* Bi<sub>3</sub>(TeO<sub>6</sub>)(BO<sub>3</sub>) (P6<sub>3</sub>, no. 173): r²SCAN pressure dependence ∂ν<sub>i</sub>/∂P of the highest-frequency vibration 6.5 cm-1/GPa, Grüneisen parameter of the highest-frequency mode 0.36, bulk modulus 70 GPa
* SnSbO<sub>4</sub> (I4<sub>1</sub>md, no. 109): r²SCAN mass density 6.56 g/cm^3
* MnGaGe (P4/nmm, no. 129), -1.6% uniaxial strain along [100]: AM05 net spin moment 0.56 μ_B/atom [experimental value: unstrained MnGaGe (P4/nmm): net moment = 0.553 μB/atom (at 4.2 K, from the saturation magnetisation)]
* TaNb<sub>3</sub>C<sub>2</sub>P<sub>2</sub> (P3m1, no. 156): GGA-PBEsol volume 13.3 Å3/atom
* LaSb<sub>5</sub>O<sub>12</sub> (R-3m, no. 166), point defect S<sub>O</sub>, site 18h at 0.13 0.87 0.72, in the growth that favours it most: r²SCAN with HSE06 band edges (remark: further charges may be stable) formation energy (E<sub>F</sub> = E<sub>g</sub>/2) 1.57 eV
* Zr<sub>4</sub>W (I4/m, no. 87): PET-OMat-S (machine-learned potential) lowest zone-center optical phonon frequency (negative if imaginary) 68.64 1/cm
* C16H4F6P2S2 (P-1): DD-RSH-CAM calculated energy band gap 3.03 eV
* monoclinic Cd6SSeTe4 (Cm), neutral Cd vacancy (V(Cd)) (site 5 of 6), 24-atom supercell, referenced to the pure elements: GGA-PBEsol formation energy 2.87 eV
* Sc<sub>4</sub>AlSnN (Cmcm, no. 63): r²SCAN E<sub>f</sub> -1.00 eV/atom
* CsK<sub>2</sub>O (P-1, no. 2): r²SCAN+rVV10 number of interstitial electrons per formula unit 0.33
* ScZnGaAl (Pmmm, no. 47), neutral point defect Al<sub>Sc</sub>, 32-atom cell: GGA-PBEsol D(E) averaged from about 0.4 eV below to about 0.4 eV above E<sub>F</sub> 0.354 states/eV per atom
* Ba<sub>3</sub>V<sub>2</sub>O<sub>3</sub>S<sub>4</sub> (P6<sub>3</sub>, no. 173): r²SCAN coefficient of thermal expansion (CTE) in the a direction at 300 K 16.1 ppm/°C, α<sub>b</sub> (300 K) 16.1 ppm/°C, linear thermal expansion coefficient along the c axis at 300 K 12.0 ppm/°C